DFT results

CdFeMo$_2$O$_8$ [I$\bar{4}$] | r2SCAN | ρ$_{calc}$: 5.79 g/cm^3 | energy relative to competing phases: 69 meV per atom | atomization energy per atom: 5.18 eV per atom
Cu$_3$PS$_4$ [I$\bar{4}$2m] | HSE06 | theoretical direct band gap: 2.44 eV | ρ$_{calc}$: 4.13 g/cm^3 | energy relative to competing phases: 8 meV per atom
fcc Li | r2SCAN | dimensionless electron–phonon coupling λ$_{el}$-ph: 0.370 | electron MFP at 300 K: 11.90 nm [experimental value: Li (phase not stated): electron–phonon coupling constant 0.41 (empirical, from tunnelling, Tc and specific heat)]
anhydrite III (CaO$_4$S) [P6$_4$22] | PBE | V/N: 15.3 Å3/atom [experimental value: volume 14.72 Å³/atom (diffraction)]
Nd$_2$V$_2$O$_4$(SeO$_3$)$_4$·H$_2$O [C2/c] | r²SCAN, of the electrons alone, at long wavelengths | index of refraction: 1.918 | birefringence: 0.122
BrEu$_2$P [R$\bar{3}$m] | r2SCAN | incompressibility: 34 GPa
TiFe [Pm-3m] | PBEsol | C$_{44}$: 75.88 GPa | Hill-averaged Poisson ratio: 0.293 | polycrystalline longitudinal sound velocity: 7.035 km/s | v$_t$ (polycrystal): 3.807 km/s | Debye temperature from elastic constants: 547.2 K [experimental value: C44 74.9 GPa (B2 (CsCl type), ultrasonic resonance and velocity), Debye temperature 529 K (CsCl type, Mossbauer lattice temperature from 78-295 K slope, bare Fe atom mass assumed, 57Fe Mossbauer recoil-free fraction)]
Ge$_2$La$_2$Mg [P4/mbm] | PBE | ΔH$_f$: -0.76 eV per atom
GaIrTi [F$\bar{4}$3m] | r2SCAN | ΔH$_f$: -0.62 eV per atom
Cu [Fm$\bar{3}$m], +1.6% biaxial strain in the (001) plane, other dimensions held | GFN1-xTB (tight binding) | total energy per atom referenced to zero strain: 3.314 meV per atom | half-trace of the in-plane stress tensor (compression negative): 2.231 GPa
rock-salt PSc | PBEsol | polarization-averaged intraband plasma energy: 3.246 eV | direction-averaged ρλ: 35.04 10⁻¹⁶ Ω m² | Hill-averaged Poisson ratio: 0.239 | polycrystalline longitudinal sound velocity: 7.426 km/s | v$_t$ (polycrystal): 4.348 km/s | Debye temperature from elastic constants: 546.8 K
AgCoF$_3$ [R$\bar{3}$c], start: HSE06 | G₀W₀@HSE06 | G0W0 quasiparticle band gap with an HSE06 starting point: 4.54 eV | minimum spin-conserving direct band gap (HSE06+G0W0): 4.58 eV | CBM exchange splitting (G0W0, HSE06 starting point): 0.00 eV | valence band edge spin splitting (HSE06+G0W0): 0.00 eV
B$_2$Be$_2$Ta [I4/mmm] | r2SCAN | net magnetic moment μ: 0.00 μB per atom
Co$_4$NiPt [Amm2] | r2SCAN | ρ$_{calc}$: 11.74 g/cm^3 | energy relative to competing phases: 34 meV per atom | atomization energy per atom: 4.92 eV per atom | DOS at the Fermi level: 0.55 per eV per atom
La$_2$Sb$_3$Yb$_2$ [I2$_1$3] | PBEsol | PBEsol orientation-averaged coefficient of linear thermal expansion α at 300 K in the full quasiharmonic approximation: 14.9 ppm/K | fraction of the positive thermal expansion canceled by negative-Grüneisen modes at 300 K (PBEsol): 0.0 %
As$_3$Cs$_2$Ni$_3$ [P$\bar{6}$m2] | r²SCAN+rVV10 | ρ$_{calc}$: 5.73 g/cm^3 | atomization energy per atom: 3.60 eV per atom | DOS at the Fermi level: 0.65 per eV per atom
Bi$_2$ILaO$_4$ [P4/mmm] | HSE06+D3 | V/N: 18.5 Å3/atom [experimental value: volume 19.32 Å³/atom (diffraction)]
BeO$_{16}$S$_4$Sc$_2$ [P$\bar{4}$] | an optimally tuned hybrid | theoretical electronic band gap: 9.24 eV
Al$_3$CTi [P4/mmm] | r²SCAN, from the optical spectrum | intraband plasma energy ħω_p: 6.31 eV
c-BN | PBEsol | orientation-averaged phonon thermal conductivity at 300 K: 876.5 W m-1 K-1 | mean phonon thermal conductivity κ$_{ph}$ at 300 K, excluding phonon-isotope scattering: 1842 W m-1 K-1 [experimental value: thermal conductivity 740 W/(m K) (cubic, 296 K)]
F$_6$KNb [F$\bar{4}$3m] | PBE0 | V/N: 20.9 Å3/atom [experimental value: F6KNb (P-4c2): volume 16.85 Å³/atom (diffraction)]
F$_{12}$Li$_2$V$_5$ [R$\bar{3}$] | r²SCAN+rVV10 | ΔH$_f$: -2.99 eV per atom
ordered Sn$_{0.2}$Si$_{0.8}$C [R3m], neutral Sn$_\text{i}$, 30-atom cell | PBE+D3(BJ) | theoretical largest spacing between adjacent energy levels near the Fermi level: 0.625 eV | theoretical energy separation between the highest filled and lowest empty states: 0.625 eV
Cs2NiO3 [Cmcm], double counting: following, kelvin: 600 | PBEsol+DMFT at 600 K | magnetic-ion contribution to the states at the poorer edge of the DMFT gap (0 if there is no gap or a wide band sets it): 0.0 %